Formula & Space group & Theory & Electronic dielectric permittivity εel (r2SCAN meta-GGA) & observed \\
\hline
Mg2Al2Se4S & P-3m1 & r²SCAN & 5.20 & - \\
HfBaSe3 & Pnma & r²SCAN & 7.35 & - \\
yttrium orthoaluminate perovskite & - & r²SCAN & 3.84 & electronic permittivity 3.625 (orthorhombic distorted perovskite (Pbnm), single crystal, along b, 300 K, spectroscopic ellipsometry) \\
HgBiSbS4 & C2/m & r²SCAN & 9.60 & - \\
Sn3Ti2O10 & Cmm2 & r²SCAN & 5.02 & - \\
In7Te10 & R32 & r²SCAN & 8.42 & - \\